According to HSE06 hybrid DFT, a sheet of tungsten(IV) selenide (two layers, turned 180°, Se over a hollow) has a calculated energy band gap of 2.03 eV.

At the revPBE level, Ga (Cmce) (at 20 GPa) shows a calculated energy band gap of 0.00 eV. In the lab, Ga (Cmce) at ambient pressure shows a band gap of 0 eV (a metal, no gap).

According to PBE0, Na2LiAlF6 (P21/c) has a calculated energy band gap of 10.55 eV.

According to HSE06 hybrid DFT, orthorhombic strontium hafnium oxide (Pnma) has a calculated energy band gap of 5.85 eV. As measured, SrHfO3 (Pnma) has a band gap of 6.1 eV (film, spectroscopic ellipsometry).

At the PBE0@PBE level, a sheet of WSSe (-1.5% biaxial strain in its plane) shows a calculated energy band gap of 2.92 eV.

According to B3LYP, ZrSi₂O₆ (C222) has a calculated energy band gap of 6.90 eV.

According to HSE06 hybrid DFT, NaNbO3 (Pna21) has a calculated energy band gap of 3.88 eV. When NaNbO3 (Pbcm) is measured, the band gap is 3.28 eV (approximate).

At the DFT (PBEsol) level, Ni₃O₂ (R3̄m) shows a calculated energy band gap of 0.00 eV.

At the HSE06 hybrid DFT level, trigonal GST-225 shows a calculated energy band gap of 0.47 eV. Experimentally, it has an optical gap of 0.5 eV (hexagonal).

At the HSE06@PBE level, zinc-blende boron monoarsenide (at 2.5 GPa) shows a calculated energy band gap of 1.82 eV. As measured, BAs (zincblende, F-43m) at ambient pressure has a band gap of 1.83 eV (single crystal, UV-Vis transmission).

According to r2SCAN meta-GGA, SrNi2Al9 (P6/mmm) has a calculated energy band gap of 0.00 eV.

According to GW (G₀W₀@PBE), perovskite caesium calcium fluoride has a calculated energy band gap of 10.52 eV.

At the HSE06 hybrid DFT level, Cs₂NaIrF₆ (Fm3̄m) shows a calculated energy band gap of 4.51 eV.

At the r2SCAN+rVV10 level, GdBiCuO4 (I4mm) shows a calculated energy band gap of 0.26 eV.

At the r2SCAN+rVV10 level, SrPbI₄ (Imma) shows a calculated energy band gap of 3.31 eV.

According to DFT (PBE), YPt₂ (Fd3̄m) (on the lattice of LaPt2) has a calculated energy band gap of 0.00 eV. In the lab, unstrained YPt2 (C15, Fd-3m) shows a band gap of 0 eV (a metal, no gap).

According to DFT-LDA, graphite (C) (P63/mmc) (+1.2% biaxial strain in the (0001) plane) has a calculated energy band gap of 0.00 eV. When unstrained C (graphite, P63/mmc) is measured, the band gap is 0.0 eV (0 K).

According to DFT (PBEsol), a (10-10) film of AlAs (about 14 Å thick, with N for the outermost As) has a calculated energy band gap of 0.90 eV.

At the G0W0 with spin-orbit coupling level, orthorhombic lead dibromide shows a calculated energy band gap of 3.98 eV. Measurements on PbBr2 (Pnma) find a band gap of 4.1 eV (8 K, two-photon excitation spectroscopy).

According to DFT (PBEsol), ScMg₄ (I4/m) has a calculated energy band gap of 0.00 eV.

According to HSE06 hybrid DFT, γ-germanium monoselenide (P6₃mc) has a calculated energy band gap of 0.27 eV. Measurements on GeSe (P63mc) find an optical gap of 0.5 eV (nanostructure, doped, 295 K, synchrotron FTIR absorbance).

At the r2SCAN meta-GGA level, Ca12Ni2Sn3 (I4/mmm) shows a calculated energy band gap of 0.00 eV.

According to r2SCAN meta-GGA, K₂NiSn₃As₄ (P3̄m1) has a calculated energy band gap of 0.00 eV.

At the DFT (PBEsol) level, LaMg₄Si₃ (P4/mmm) shows a calculated energy band gap of 0.00 eV.

According to HSE06 hybrid DFT, KLiWO4 (Cc) has a calculated energy band gap of 6.48 eV.

At the r2SCAN meta-GGA level, Ti₂NbN₃ (Fmmm) shows a calculated energy band gap of 0.00 eV.

At the GW (G₀W₀@PBE) level, sodium hydrogen fluoride (I4/mcm) shows a calculated energy band gap of 11.39 eV.

At the HSE06@PBE level, a sheet of In₃Al₂GaSe₆ shows a calculated energy band gap of 2.76 eV.

According to HSE06 with spin-orbit coupling, zirconium chloronitride (R3̄m) has a calculated energy band gap of 2.73 eV. Experimentally, it has a band gap of 2.5 eV.

According to r2SCAN meta-GGA, BaHgF₄ (C2/m) has a calculated energy band gap of 2.79 eV.

At the PBE+U level, KFe₃O₅ (R32) shows a calculated energy band gap of 1.84 eV.

According to DFT (PBEsol), CsW2O6 (Fd-3m) has a calculated energy band gap of 0.00 eV.